Within r²SCAN+D3(BJ), zinc-blende ZnS (F-43m) is found to have a volume of 19.2 Å³ per atom. In experiments on it, the volume is 19.84 Å³/atom (diffraction).

Within DFT-LDA, β-PbF2 is found to have a volume of 16.4 Å³ per atom. In the lab, it shows a volume of 17.38 Å³/atom (diffraction).

Within r2SCAN meta-GGA, delafossite CuRhO2 (R-3m) is found to have a calculated band gap of 0.99 eV. In experiments on it, the optical gap is 1.9 eV (roughly, at an unstated temperature, by diffuse reflectance, on a powder).

Within r2SCAN meta-GGA, BaPtH2 (P4/mmm) is found to have a volume of 15.3 Å³ per atom.

delafossite InCuO2 (No. 166) was studied in DFT (PBE) (remark: doubtful: the gap is so narrow that the bands may be inverted), where its hole mass (harmonic mean over directions) equals 3.371 m_e.

Cd4Rh2Cs2Br (No. 123) was studied in r2SCAN meta-GGA, where its ratio of the middle to the lowest plasma frequency equals 10.4.

Within r²SCAN+rVV10, HgPdC2N2 (No. 44) is found to have a density of 5.92 g/cm³, an energy above competing phases of 586 meV/atom and a cohesive energy of 4.55 eV/atom.

Within DFT (PBEsol), B1 NaBr is found to have a bulk modulus of 22 GPa. When it is measured, the bulk modulus is 20.3 GPa (piston volume).

ordered Ta0.5Nb0.5W (No. 123) was studied in r2SCAN meta-GGA, where its bulk modulus equals 251 GPa.

Ti2Tb2O5S2 (No. 139) was studied in r2SCAN meta-GGA, where its volume equals 14.9 Å³ per atom. Experimentally, it has a volume of 14.89 Å³/atom (diffraction).

Within r²SCAN+U, NiMnO5P (No. 15) is found to have a density of 4.31 g/cm³.

Within r²SCAN+rVV10, TlAuTe (P63/mmc) is found to have a density of 10.03 g/cm³, an energy above competing phases of 18 meV/atom, a cohesive energy of 3.08 eV/atom and a states at Fermi level of 0.03 per eV per atom.